compound & space group & system & method & remark & result & lab value \\
\hline
Ca1 K2 Se4 Ti1 & P-1 & P-1 order & r2SCAN meta-GGA & - & volume 26.8 Å³ per atom & - \\
Ge6 Mn6 Zr1 & P6/mmm & spins 120° order & HSE06 hybrid DFT & - & net moment 0.00 μB per atom & - \\
Ag (111)/C49-type ZrSi$_{2}$ (001) & - & - & r2SCAN+rVV10 & - & work of separation 2.01 J/m²; work of adhesion (at most twice the metal's surface energy) 2.01 J/m²; contact angle 52 degrees; spacing 2.02 Å & - \\
lutetium oxysulfide & P-3m1 & - & HSE06 hybrid DFT & - & calculated band gap 4.18 eV & band gap = 4.48 eV (powder, diffuse reflectance) \\
Ag4 Cu1 Ga4 & I4/mmm & - & r2SCAN meta-GGA & - & electrons per atom (filled shells, Cu 3d) 9.8; band centre from the Fermi level (filled shells, Cu 3d) -2.84 eV; electrons per atom (filled shells, Ag 4d) 9.8; band centre from the Fermi level (filled shells, Ag 4d) -5.42 eV; electrons per atom (filled shells, Ga 4s) 1.3; band centre from the Fermi level (filled shells, Ga 4s) -6.08 eV & - \\
Al12 Ni17 Si20 & I-43m & - & r2SCAN meta-GGA & - & net moment 0.00 μB per atom & - \\
Zr3Cu4Si6 & I4/mmm & - & r2SCAN meta-GGA & - & nearest neighbours (Si–Si) 2.30 Å; nearest neighbours (Cu–Si) 2.31 Å; nearest neighbours (Zr–Si) 2.76 Å & - \\
Rh1 S4 Ta1 & Pmn2$_{1}$ & - & r2SCAN+rVV10 & - & mean Bader basin volume (Rh) 13.5 Å³; mean Bader basin volume (Ta) 11.6 Å³; mean Bader basin volume (S) 22.7 Å³ & - \\
Bi1 Ga1 Ge10 O24 & Cmm2 & - & r2SCAN meta-GGA & - & density 6.60 g/cm³; energy above competing phases 37 meV/atom; cohesive energy 4.84 eV/atom & - \\
Au2 F8 Hg1 & P4/mcc & - & GW (G₀W₀@r2SCAN) & - & calculated least direct gap 4.95 eV; quasiparticle weight at valence top 0.76; quasiparticle weight at conduction bottom 0.79; calculated band gap with spin-orbit coupling 4.81 eV; calculated least direct gap with spin-orbit coupling 4.81 eV & - \\
Al4 Co1 Ru2 & R-3m & +1% uniaxial strain along [11-20] & r2SCAN meta-GGA & without LO-TO splitting & top optical phonon 353 cm⁻¹ & - \\
In2GaAlAs4 & Pmm2 & - & r2SCAN meta-GGA & - & volume 25.5 Å³ per atom & - \\
Ca1 P2 Si1 & P4$_{1}$2$_{1}$2 & - & r2SCAN meta-GGA & - & rms displacement at 298 K (Ca, c) 0.101 Å; rms displacement at 298 K (Ca, perpendicular to c) 0.112 Å; rms displacement at 298 K (Si, c) 0.083 Å; rms displacement at 298 K (Si, perpendicular to c) 0.083 Å; rms displacement at 298 K (P, c) 0.088 Å; rms displacement at 298 K (P, perpendicular to c) 0.095 Å & - \\
CuBiSb & I4mm & on the lattice of CuInSb & rVV10 & doubtful & mean Fermi velocity 8.374 10⁵ m/s & - \\
Mn1 S2 Sc2 Se2 & Cm & at 600 K & r2SCAN meta-GGA & - & frequency below which heat is carried in 100 nm grains (50%) 62 cm-1; frequency below which heat is carried in 100 nm grains (90%) 201 cm-1 & - \\
Li1 O6 Si2 V1 & C2/c & - & r2SCAN+U & - & mean electron mass 46.00 electron masses & - \\
Cd4CrPaO8 & R3m & - & r2SCAN+U & - & electrons per atom (filled shells, Cd 4d) 9.9; band centre from the valence band top (filled shells, Cd 4d) -6.89 eV; electrons per atom (filled shells, Cr 3d) 4.0; band centre from the valence band top (filled shells, Cr 3d) -1.89 eV; electrons per atom (filled shells, Pa 6d) 1.7; band centre from the valence band top (filled shells, Pa 6d) -4.14 eV & - \\
infinite-layer CaCuO$_{2}$ & - & -1.5% uniaxial strain along [110] & HSE06 hybrid DFT & - & calculated band gap 0.00 eV & unstrained CaCuO2 (P4/mmm): band gap = 1.5 eV \\
Al1 Rh1 Tm1 & Pnma & - & r2SCAN meta-GGA & - & unscreened plasma energy of free electrons 3.81 eV; least unscreened plasma energy over polarisations 2.19 eV; lowest plasmon 15.26 eV; plasmonic quality −ε1/ε2 at 633 nm 0.17; sunlight absorbed by an opaque piece 40 %; daylight through a 10 nm film 26 % & - \\
Ag1 Al2 Cu2 Pt3 & Pmmm & cadmium dopant on a copper site, 1 in 8 & r2SCAN meta-GGA & - & substitution energy 0.58 eV & - \\
Ba4 Hf1 S6 & R-3c & - & r2SCAN meta-GGA & - & r2SCAN gap without the coupling 2.45 eV & - \\
LaAlUO6 & P-31c & - & r2SCAN meta-GGA & - & volume 14.0 Å³ per atom & - \\
Pb2 S5 Sb2 & Pnma & - & r2SCAN+rVV10 & - & distance to the next valence band 0.00 eV & - \\
Co2 Ti2 Y1 & I4/mmm & - & r2SCAN meta-GGA & - & volume 16.7 Å³ per atom & - \\